compound, symmetry, case, method, atomic volume [A^3/atom], measured
fluorite TbO2, Fm-3m, 4f electrons in the valence, PBE0, 11.8, volume 11.81 Å³/atom (diffraction)
Zn2BeMgTe4, #160, -, PET-OMAD-S (machine-learned potential), 27.7, -